Within r²SCAN, CPV₃ (space group Cmcm, No. 63) is found to have an electron-phonon coupling parameter λep of 0.67, a partial λ of the lowest three phonon branches relative to λ_tot of 19 %, a superconducting Tc of 7.0 K, a Tc^aniso of 8.3 K, a McMillan Tc of 7.7 K and an Allen–Dynes Tc of 7.9 K.
Within r²SCAN, Y3NiPd2 (space group P21/m) is found to have a volume per atom of 21.6 Å³ per atom.
Within r2SCAN+rVV10 with HSE06 band edges, a vacant Te site in In₂Te₅(I) (Wyck. 4a, frac. coords. 0.49 0.27 0.74, most defect-favoring growth limit) (remark: further charges may be stable) is found to have a formation energy (charge 0, Fermi level at VBM) of 0.90 eV and a formation energy (charge -1, Fermi level at VBM) of 1.86 eV.
OP₃Sr₃Ta (space group Pnma, No. 62) (600 K) was studied in r2SCAN+rVV10, where its cubic anharmonic force as a percentage of the harmonic force at classical thermal displacements equals 23, its 4ph percentage of the scattering rate of heat-carrying modes equals 7 and its wave-like tunneling share of κL in percent equals 10.
Within r²SCAN, Cu₅La₄Y (space group P4/mmm, No. 123) (remark: metallic, and in good metals electrons carry most of the heat) is found to have a B/G ratio of 2.53, a longitudinal wave speed cL of 3.66 km s⁻¹, a vt of 1.86 km s⁻¹, a Debye velocity of 2.08 km s⁻¹, a Debye characteristic temperature of 217 K and a κ_min of 0.50 W/(m K).
As₂Ba₃Cd₃H₃Sb (space group R3, No. 146) was studied in PET-OMAD-S (machine-learned potential), where its bulk modulus B0 equals 40 GPa.
CdGe₂P₄Zn (space group I-4, No. 82) (600 K) was studied in r²SCAN, where its κL equals 8.7 W/(m K), its phonon thermal conductivity of the isotopically pure crystal equals 8.9 W/(m K), its phonon thermal conductivity κph in grains of size 100 nm equals 3.9 W/(m K), its lattice contribution to the thermal diffusivity equals 4.6 mm²/s, its CV per unit volume equals 1.90 MJ/(m³ K) and its heat-capacity-weighted anharmonic phonon linewidth as a percentage of frequency equals 1.5.
The (110) surface of Y8IrZn2 (space group C2/m) (9.6 Å film) was studied in HSE, where its calculated Eg equals 0.00 eV.
Se₄Sn₂Te₂V (space group C2/m, No. 12) (in the VPt₂Se₄Te₂ lattice) was studied in rVV10 (remark: without LO-TO splitting), where its highest phonon wavenumber at q = 0 (without LO–TO splitting) equals 240 cm^-1.
GeMoO₄ (space group Cc, No. 9) was studied in r²SCAN, where its formation energy from the elements equals -1.94 eV per atom.
Within PBE0, triclinic MoO₄Zn is found to have a total (electronic + ionic) dielectric constant of 9.1. When it is measured, the static permittivity is 8.67 (ceramic, microwave frequency).
NiSn (space group P63/mmc) was studied in MACE-MPA-0 (machine-learned potential), where its volume per atom equals 17.7 Å³ per atom. As measured, it has a volume of 18.18 Å³/atom (diffraction).
The (11-2) surface of C7H7LaN2O8 (space group P-1) (ending in H (out of H2O2) over HO (out of H2O), H (out of H2O), H, HO2 (out of H2O2) and H, from the bulk band edges) was studied in HSE, where its conduction band minimum below the vacuum level equals 3.15 eV.
Within r2SCAN+rVV10, the chalcopyrite As₂SnZn(110) surface (space group I-42d, No. 122) (As termination above ZnSn, from the bulk band edges) is found to have a conduction band minimum below the vacuum level of 4.67 eV.
monazite-type BiPO4 (space group P21/c) was studied in r²SCAN, where its max. principal κL (300 K, BTE, r2SCAN) equals 1.79 W/(m K).
Mg₄PtRhSi₂ (space group P-6m2, No. 187) was studied in r²SCAN, where its plasma energy ħω_p equals 4.8 eV, its vF,rms equals 0.96 ×10⁶ m/s, its electron–phonon coupling-weighted log-average phonon energy ħω_log equals 22 meV, its λ-weighted rms phonon frequency √⟨ω²⟩ equals 28 meV, its Eliashberg function moment 2∫ω α²F(ω) dω equals 140 meV² and its median phonon energy weighted by α²F(ω)/ω equals 21 meV.
BaCu₃LaSb₄Th (space group Cc, No. 9) (temperature: 300, bands: hse06, carriers: holes, doping: 19) was studied in AMSET without the carriers' screening of phonons (r2SCAN's bands fitted to HSE06's, with spin-orbit coupling), where its μp at room temperature from AMSET equals 133 cm2/V·s, its AMSET hole mobility along the second-best axis at room temperature equals 137 cm2/V·s, its relative contribution of polar optical phonons to hole scattering in the pure crystal at room temperature equals 95 %, its Fröhlich scattering rate for holes in the pristine material at room temperature equals 19.0 per ps, its μh (p = 10¹⁹ cm⁻³, 300 K, AMSET) equals 96 cm2/V·s and its σ (p = 10¹⁹ cm⁻³, 300 K, AMSET) equals 153 S/cm.
La₂MgNiO₆ (space group R-3, No. 148) was studied in r2SCAN+U, where its formation energy from the elements equals -2.83 eV per atom.
Within r²SCAN, the Ga₃LiNi₈O₁₆(001) surface (space group C2, No. 5) is found to have a *OH adsorption energy ΔE from r2SCAN of 0.76 eV, a *OOH adsorption energy ΔE from r2SCAN of 3.59 eV and an adsorption energy of OH relative to that of OOH at the r²SCAN level of -2.82 eV.
InSbS4 (space group P2/m) was studied in HSEsol, where its calculated minimum direct band gap equals 1.55 eV, its bandgap calculated with spin–orbit coupling (SOC) equals 1.19 eV and its mass density equals 4.29 g/cm^3.
Within HSE, the (110) surface of tetragonal spinel LiZnNbO4 (space group P4322) (ending in half a plane of Zn over Li2O2, from the bulk band edges) is found to have a conduction band minimum below the vacuum level of 2.95 eV.
Within r²SCAN, K2PdS2 (space group Immm) (remark: without LO-TO splitting) is found to have a highest phonon wavenumber at q = 0 (without LO–TO splitting) of 321 cm^-1.
Within HSE, BiNa₂O₆Ta (space group R3, No. 146) (+1.6% (10-10) biaxial strain) is found to have a calculated direct gap Eg,dir of 2.779 eV.
Ag₅Sn (space group C2, No. 5) (-1% (100) biaxial strain) was studied in GGA-PBEsol, where its lowest ω_opt(Γ) (< 0 if imaginary) equals 68.54 cm^-1.